Computed values

Al₇P₂NSb₄ (space group R3m) by DFT-PBEsol -> volume 23.7 Å³ per atom
Sr₇SnN₆ (strontium tin nitride) (space group Pbcn) by DFT-r2SCAN -> volume 19.7 Å³ per atom
Pd2B (space group I4/mcm) by DFT-PBEsol -> volume 11.5 Å³ per atom [lab value: Pd2B (Pnnm): volume = 12.47 Å³/atom (diffraction)]
Mo₂TiSe₆ (molybdenum titanium selenide) (space group C2/m) by rev-vdW-DF2 -> volume 21.6 Å³ per atom
Ca5Ru2N6 (space group C2/c) by DFT-r2SCAN -> volume 15.2 Å³ per atom
Ti-Mn-Sn compound TiMn₆Sn₆ (space group P6/mmm) by DFT-r2SCAN -> volume 18.5 Å³ per atom
Ra₃Ti₂S₇ (radium titanium sulfide) (space group I4/mmm) by r2SCAN+rVV10 -> volume 24.9 Å³ per atom
1T-HfSe2 (space group P-3m1), +1.5% biaxial strain in the (0001) plane by r2SCAN+D3(BJ) -> volume 25.7 Å³ per atom
HfZrTiNi₄As₃P (space group Pm) by DFT-PBEsol -> volume 14.8 Å³ per atom
ordered Ge₀.₅Si₀.₅C (space group P6̄m2), at a pressure of 1.5 GPa by r2SCAN+D3(BJ) -> volume 14.3 Å³ per atom
BeCuAgGeTe₄ (space group I4̄) by DFT-HSE06 -> volume 27.3 Å³ per atom
Sc-Ti-Pt compound ScTi₂Pt₃ (space group P2/m) by DFT-r2SCAN -> volume 16.1 Å³ per atom